| Formula | Space group | Case | experimental value | Theory | Result |
|---|---|---|---|---|---|
| ordered HgGe0.5Si0.5As2 | I-4 | - | - | r²SCAN+rVV10 | CV,m at 50 K 36.4 J/(mol K); CV,m at 100 K 63.2 J/(mol K); CV,m at 200 K 86.0 J/(mol K); CV,m at 298 K 92.8 J/(mol K); CV,m at 600 K 98.0 J/(mol K); CV,m at 1000 K 99.2 J/(mol K) |
| BaCo4Sb2O12 | I4/m | - | - | r²SCAN+U | CV,m at 50 K 36 J/(mol K); CV,m at 100 K 106 J/(mol K); CV,m at 200 K 241 J/(mol K); CV,m at 298 K 331 J/(mol K); CV,m at 600 K 428 J/(mol K); CV,m at 1000 K 456 J/(mol K) |
| Sr2Sc2Si2O | I4/mmm | - | - | r2SCAN | ΔE_hull 0.0 meV atom⁻¹; cohesive energy of the solid 4.86 eV per atom; density of states at the Fermi energy 0.04 per eV per atom; bare Sommerfeld coefficient 0.70 mJ/(mol K²); calculated density 3.57 g/cm3 |
| Sr2Pd5Si3 | Ibam | - | - | r2SCAN | ΔE_hull 41 meV atom⁻¹; cohesive energy of the solid 4.55 eV per atom; density of states at the Fermi energy 0.41 per eV per atom; bare Sommerfeld coefficient 9.8 mJ/(mol K²); calculated density 6.91 g/cm3 |
| Zr2NbSi2 | P4/mbm | -2.4% uniaxial strain parallel to [110] | - | PBEsol+DMFT | electronic specific-heat coefficient γ 4.670 mJ/(mol K²) |
| TiRhPdAl | I-4m2 | - | - | r2SCAN | ΔE_hull 27 meV atom⁻¹; cohesive energy of the solid 5.35 eV per atom; density of states at the Fermi energy 0.30 per eV per atom; bare Sommerfeld coefficient 2.84 mJ/(mol K²); calculated density 8.18 g/cm3 |
| MnP-type NiSi | - | bands: pbesol | Sommerfeld coefficient 1.73 mJ/(mol K²) | PBEsol+Gutzwiller | Gutzwiller mass enhancement m*/m 1.02; γ per f.u. (Gutzwiller) 1.0 mJ/(mol K²); √⟨m_z²⟩ on the most magnetic site (DFT+Gutzwiller) 0.81 Bohr magnetons |
| Rb2Mo3As3 | P-6m2 | - | - | r²SCAN+rVV10 | ΔE_hull 0.0 meV atom⁻¹; cohesive energy of the solid 4.02 eV per atom; density of states at the Fermi energy 0.35 per eV per atom; bare Sommerfeld coefficient 6.56 mJ/(mol K²); calculated density 5.46 g/cm3 |
| CrCoB | Fmmm | - | - | r2SCAN | ΔE_hull 106 meV atom⁻¹; cohesive energy of the solid 4.98 eV per atom; density of states at the Fermi energy 0.46 per eV per atom; bare Sommerfeld coefficient 3.24 mJ/(mol K²); calculated density 7.36 g/cm3 |
| Y6Mg23Rh | Fm-3m | - | - | r2SCAN | ΔE_hull 0.0 meV atom⁻¹; cohesive energy of the solid 2.46 eV per atom; density of states at the Fermi energy 0.72 per eV per atom; bare Sommerfeld coefficient 50.7 mJ/(mol K²); calculated density 2.72 g/cm3 |
| Fe2Co3 | C2/m | - | - | r2SCAN | ΔE_hull 66 meV atom⁻¹; cohesive energy of the solid 4.81 eV per atom; density of states at the Fermi energy 0.58 per eV per atom; bare Sommerfeld coefficient 6.90 mJ/(mol K²); calculated density 8.48 g/cm3 |
| La3AlVS7 | P6_3 | - | - | r2SCAN | CV,m at 50 K 67 J/(mol K); CV,m at 100 K 160 J/(mol K); CV,m at 200 K 244 J/(mol K); CV,m at 298 K 271 J/(mol K); CV,m at 600 K 292 J/(mol K); CV,m at 1000 K 296 J/(mol K) |
| BaMnPtO6 | P312 | - | - | r2SCAN | vibrational contribution to the entropy at 50 K 19.8 J/(mol K); vibrational contribution to the entropy at 100 K 54.9 J/(mol K); vibrational contribution to the entropy at 200 K 125.1 J/(mol K); vibrational contribution to the entropy at 298 K 185.4 J/(mol K); vibrational contribution to the entropy at 600 K 319.5 J/(mol K); vibrational contribution to the entropy at 1000 K 429.3 J/(mol K) |
| Nb2CoIr5 | Amm2 | - | - | r2SCAN | ΔE_hull 8 meV atom⁻¹; cohesive energy of the solid 7.23 eV per atom; density of states at the Fermi energy 0.39 per eV per atom; bare Sommerfeld coefficient 7.44 mJ/(mol K²); calculated density 17.26 g/cm3; DFT+SOC formation energy -0.576 eV per atom |
| TaVRh6 | P4/mmm | - | - | r2SCAN | ΔE_hull 15 meV atom⁻¹; cohesive energy of the solid 6.18 eV per atom; density of states at the Fermi energy 0.47 per eV per atom; bare Sommerfeld coefficient 8.88 mJ/(mol K²); calculated density 12.64 g/cm3; DFT+SOC formation energy -0.521 eV per atom |
| Sr3Ir4Sn4 | I-43m | - | - | r2SCAN | CV,m at 50 K 122 J/(mol K); CV,m at 100 K 210 J/(mol K); CV,m at 200 K 255 J/(mol K); CV,m at 298 K 265 J/(mol K); CV,m at 600 K 272 J/(mol K); CV,m at 1000 K 274 J/(mol K) |
| LaAg8Al4 | I4/mmm | - | - | r2SCAN | ΔE_hull 0.0 meV atom⁻¹; cohesive energy of the solid 3.39 eV per atom; density of states at the Fermi energy 0.36 per eV per atom; bare Sommerfeld coefficient 10.9 mJ/(mol K²); calculated density 7.83 g/cm3 |
| Y6SnTe3Se2 | C2/m | - | - | r²SCAN+rVV10 | ΔE_hull 24 meV atom⁻¹; cohesive energy of the solid 5.19 eV per atom; density of states at the Fermi energy 0.41 per eV per atom; bare Sommerfeld coefficient 11.5 mJ/(mol K²); calculated density 6.02 g/cm3; DFT+SOC formation energy -1.645 eV per atom |
| ScAl3Se6 | P-31c | - | - | r²SCAN, quasi-harmonic to first order, at constant pressure, with the electrons' part, if any | r2SCAN-calculated heat capacity Cp at 300 K 228 J/(mol K) |
| Zr2Ru5GaB2 | P4/mbm | - | - | r2SCAN | ΔE_hull 0.0 meV atom⁻¹; cohesive energy of the solid 6.49 eV per atom; density of states at the Fermi energy 0.58 per eV per atom; bare Sommerfeld coefficient 13.7 mJ/(mol K²); calculated density 9.71 g/cm3 |
| CoAl5(BO3)6 | P-3 | - | - | r²SCAN, harmonic, at constant volume | constant-volume heat capacity at 298 K (r2SCAN, harmonic approximation) 414 J/(mol K) |
| Mg(HSeO3)2·4H2O | C2/c | - | - | r²SCAN+rVV10 | CV,m at 50 K 62 J/(mol K); CV,m at 100 K 133 J/(mol K); CV,m at 200 K 232 J/(mol K); CV,m at 298 K 304 J/(mol K); CV,m at 600 K 412 J/(mol K); CV,m at 1000 K 472 J/(mol K) |
| Zn11In3 | Immm | - | - | r2SCAN | ΔE_hull 96 meV atom⁻¹; cohesive energy of the solid 1.58 eV per atom; density of states at the Fermi energy 0.33 per eV per atom; bare Sommerfeld coefficient 10.9 mJ/(mol K²); calculated density 7.26 g/cm3 |
| HfTi2Hg3 | P4/mmm | - | - | PBEsol+DMFT | electronic specific-heat coefficient γ 5.574 mJ/(mol K²) |
| AuSnF | C2 | - | - | r2SCAN | ΔE_hull 70 meV atom⁻¹; cohesive energy of the solid 3.70 eV per atom; density of states at the Fermi energy 0.20 per eV per atom; bare Sommerfeld coefficient 1.41 mJ/(mol K²); calculated density 9.43 g/cm3; DFT+SOC formation energy -1.175 eV per atom |
| Mg5Ag6Sn | Cmmm | - | - | r2SCAN | ΔE_hull 16 meV atom⁻¹; cohesive energy of the solid 2.59 eV per atom; density of states at the Fermi energy 0.22 per eV per atom; bare Sommerfeld coefficient 6.2 mJ/(mol K²); calculated density 6.67 g/cm3; DFT+SOC formation energy -0.168 eV per atom |
| Ni5SnSb | P4/mmm | - | - | PBEsol+DMFT | electronic specific-heat coefficient γ 10.430 mJ/(mol K²) |
| MgZr5Ru6 | Immm | - | - | r²SCAN, harmonic | upper-to-lower edge frequency ratio of the lowest phonon band gap (r2SCAN, 1 if no gap) 1.05; vibrational zero-point energy at the r²SCAN level 33.5 meV atom⁻¹; r²SCAN-calculated S_vib at 298 K 366 J/(mol K) |
| Mg2V2O7 | C2/m | - | Mg2V2O7 (phase not stated): heat capacity 201.79 J/(mol K) (298 K) | r2SCAN | CV,m at 50 K 26 J/(mol K); CV,m at 100 K 79 J/(mol K); CV,m at 200 K 157 J/(mol K); CV,m at 298 K 199 J/(mol K); CV,m at 600 K 249 J/(mol K); CV,m at 1000 K 264 J/(mol K) |
| VPd3 | Pm-3m | - | - | r2SCAN | vibrational contribution to the entropy at 50 K 12.4 J/(mol K); vibrational contribution to the entropy at 100 K 46.8 J/(mol K); vibrational contribution to the entropy at 200 K 102.8 J/(mol K); vibrational contribution to the entropy at 298 K 140.0 J/(mol K); vibrational contribution to the entropy at 600 K 208.0 J/(mol K); vibrational contribution to the entropy at 1000 K 258.4 J/(mol K) |
| Ho3CrB7 | Cmcm | - | - | r2SCAN | ΔE_hull 0.0 meV atom⁻¹; density of states at the Fermi energy 0.18 per eV per atom; bare Sommerfeld coefficient 4.7 mJ/(mol K²); calculated density 8.24 g/cm3; total magnetic moment μ_tot excluding 4f electrons 0.00 μB per formula unit |
| 9R-Si | R-3m | - | Si (Fd-3m): heat capacity 20 J/(mol K) (at STP) | r²SCAN, quasi-harmonic to first order, at constant pressure, with the electrons' part, if any | r2SCAN-calculated heat capacity Cp at 300 K 19.8 J/(mol K) |